First-principles data

1. hcp Mg (space group P63/mmc): GGA-PBE cell volume per atom 22.8 Å³ per atom [measured: volume = 23.24 Å³/atom (diffraction)]
2. GaTi4N3 (space group P63/mmc): r²SCAN cell volume per atom 11.2 Å³ per atom
3. ordered In0.5Ga0.5N (space group P3m1), +0.5% uniaxial strain along [0001]: GGA-PBE cell volume per atom 13.9 Å³ per atom
4. calcite-type ZnCO3: r²SCAN cell volume per atom 9.3 Å³ per atom [measured: volume = 9.39 Å³/atom (diffraction)]
5. Zr3Ir2Al (space group Fd-3m): r²SCAN cell volume per atom 18.3 Å³ per atom
6. alpha-cristobalite SiO2: LDA cell volume per atom 13.8 Å³ per atom [measured: volume = 14.40 Å³/atom (338 K, diffraction)]
7. Zr2MoCd (space group P4/mmm): r2SCAN+rVV10 cell volume per atom 20.0 Å³ per atom
8. D019 ZrNi3 (space group P63/mmc): r²SCAN cell volume per atom 12.8 Å³ per atom [measured: volume = 13.13 Å³/atom (diffraction)]
9. ZrCuSi (space group Pnma): r²SCAN cell volume per atom 15.4 Å³ per atom
10. TlBiO2 (space group C2/c): r²SCAN cell volume per atom 21.9 Å³ per atom
11. Ba2Mg4Sb3As (space group Cm): GGA-PBEsol cell volume per atom 30.3 Å³ per atom
12. antifluorite Rb2S (space group Fm-3m): r²SCAN cell volume per atom 39.1 Å³ per atom [measured: volume = 37.31 Å³/atom (diffraction)]
13. CdZn4Se5 (space group I-4m2): r²SCAN cell volume per atom 23.9 Å³ per atom
14. Fe3GeH (space group Pm-3m): r²SCAN cell volume per atom 10.3 Å³ per atom
15. KNaMg2H6 (space group Fm-3m): r²SCAN cell volume per atom 11.9 Å³ per atom
16. LiCuO2 (space group Fd-3m): r²SCAN cell volume per atom 8.5 Å³ per atom